{"compound": "In2 Se4 Sr1", "space_group": "No. 97", "method": "r2SCAN+rVV10", "formation enthalpy [eV per atom]": -1.16}
{"compound": "Co1 Ir1 Zn1", "space_group": "No. 107", "method": "r2SCAN", "atomic volume [Å³ per atom]": 12.8}
{"compound": "tetragonal PdBi2", "experiment": "volume = 24.46 Å³/atom (diffraction)", "method": "r2SCAN", "atomic volume [Å³ per atom]": 25.2}
{"compound": "CuPt-ordered GaAs0.5P0.5", "space_group": "No. 160", "method": "r2SCAN", "bulk modulus B [GPa]": 80}
{"compound": "Cs1 Mn1 O12 P4", "space_group": "No. 4", "method": "r2SCAN+U and HSE06", "remark": "signs depend on the cell's orientation", "piezoelectric modulus e34 [C m⁻²]": -0.12, "piezoelectric modulus e36 [C m⁻²]": -0.12}
{"compound": "F3 S1 V1", "space_group": "No. 14", "method": "r2SCAN+U", "C46 [GPa]": 6.2}
{"compound": "Tl2U3WO12", "space_group": "P-1", "method": "HSE06", "theoretical direct gap Eg^dir [eV]": 2.86}
{"compound": "SrRhIrSn2", "space_group": "P4/nmm", "method": "r2SCAN", "L* value": 78, "CIE 1976 a* coordinate": 1, "b* (CIELAB color)": 8, "chroma (C*ab)": 8}
{"compound": "TiAl2", "space_group": "P6222", "system": "on the lattice of TiSi2", "method": "r2SCAN", "remark": "without LO-TO splitting", "top zone-centre optical mode [1/cm]": 441}
{"compound": "As2 Sc5 Se1", "space_group": "No. 62", "system": "(0 1 1) surface, As termination above Sc", "method": "r2SCAN", "tensile surface stress τ averaged over in-plane directions [N/m]": 1.4}
{"compound": "Al1 Cu1 Te2", "space_group": "No. 122", "method": "r2SCAN", "1D RMS atomic displacement (Al, 0 K) [pm]": 5.4, "1D RMS atomic displacement (Al, 300 K) [pm]": 10.4, "1D RMS atomic displacement (Cu, 0 K) [pm]": 5.2, "1D RMS atomic displacement (Cu, 300 K) [pm]": 12.7, "1D RMS atomic displacement (Te, 0 K) [pm]": 3.9, "1D RMS atomic displacement (Te, 300 K) [pm]": 9.9}
{"compound": "gamma-Ge3N4", "system": "Ge-on-N antisite (GeN)", "method": "r2SCAN with HSE06 band edges", "unpaired-spin count for q = +3": 0.00, "unpaired-spin count for q = 0": 1, "unpaired-spin count for q = -1": 0.00}
{"compound": "Cl2 Cs1 F6 Re1", "space_group": "No. 14", "method": "r2SCAN", "cesium 5p occupation number per atom": 6.0, "barycentre of the filled part of the Cs 5p band referenced to the valence band edge Ev [eV]": -7.52, "rhenium 5d occupation number per atom": 4.0, "barycentre of the filled part of the Re 5d band referenced to the valence band edge Ev [eV]": -4.99, "chlorine 3p occupation number per atom": 4.8, "barycentre of the filled part of the Cl 3p band referenced to the valence band edge Ev [eV]": -4.05}
{"compound": "Ir1 Pd1 Sb4", "space_group": "No. 14", "method": "r2SCAN", "interband ε2 at 0.5 eV": 53, "interband ε2 at 0.75 eV": 22, "interband ε2 at 1 eV": 18, "interband ε2 at 1.25 eV": 22, "interband ε2 at 1.5 eV": 23, "interband ε2 at 2 eV": 30}
{"compound": "C1 Ti2", "space_group": "No. 60", "method": "r2SCAN", "ρλ product along the least favorable axis [×10⁻¹⁶ Ω m²]": 25.6}
{"compound": "Mo7 Se8", "space_group": "No. 144", "method": "r2SCAN", "crystallographic density Dx [g/cm^3]": 6.85, "signed distance to the hull of all other phases (positive above) [meV/atom]": 70, "cohesive energy of the solid [eV per atom]": 4.50, "electronic density of states at the Fermi level N(EF) [per eV per atom]": 0.25}
{"compound": "Cu1 Ga1 Mn1 Ni1", "space_group": "No. 216", "method": "r2SCAN", "magnetic moment per atom [μB/atom]": 1.02}
{"compound": "Fe1 Rh2 Sr2", "space_group": "No. 15", "method": "r2SCAN", "principal EFG component Vzz at the Rh site [×10²¹ V/m²]": -10.1, "EFG asymmetry (Rh)": 0.37}
{"compound": "In1 O4 V1", "space_group": "No. 30", "method": "r2SCAN", "distance between the nearest vanadium and oxygen atoms [angstrom]": 1.70, "distance between the nearest indium and oxygen atoms [angstrom]": 2.13}
{"compound": "S7 Se1 Sn3 Ti1", "space_group": "No. 160", "system": "-1% uniaxial strain along [0001]", "method": "evGW@r2SCAN", "theoretical energy gap [eV]": 1.56}
{"compound": "Rb2KHoF6", "space_group": "I4/m", "method": "PBEsol", "atomic volume [Å³ per atom]": 19.5}
{"compound": "GaAl2As3", "space_group": "Cc", "system": "Cr on Ga's site", "method": "r2SCAN with HSE06 band edges", "unpaired-spin count for q = +1": 2, "unpaired-spin count for q = 0": 3, "unpaired-spin count for q = -1": 4, "unpaired-spin count for q = -2": 5}
{"compound": "wurtzite GaSb", "space_group": "No. 186", "system": "conduction electrons", "method": "r2SCAN+SOC", "remark": "The undoped crystal's own electrons and holes change the coefficient by 10 μV/K or more up to 10¹⁸ per cm³ at 600 K and up to 10¹⁹ at 900 K, and the second set's often at heavier doping and lower temperature too. Those values hang on the gap, and on giving electrons and holes the same relaxation time. r2SCAN usually makes a gap too narrow. HSE06 gives these bands a gap of 0.50 eV", "maximum power factor per unit relaxation time (PF/τ) at room temperature [×10¹⁰ W/(m K² s)]": 21, "maximum power factor per unit relaxation time (PF/τ) at 600 K [×10¹⁰ W/(m K² s)]": 68, "maximum power factor per unit relaxation time (PF/τ) at 900 K [×10¹⁰ W/(m K² s)]": 130}
{"compound": "MgCd4Se5", "space_group": "I-4", "system": "Cd on Se's site, site 2c at 0 0.5 0.25, in the growth that favours it most", "method": "r2SCAN+rVV10 with HSE06 band edges", "ΔEf(q = +2) with the Fermi energy at the VBM [eV]": -0.47}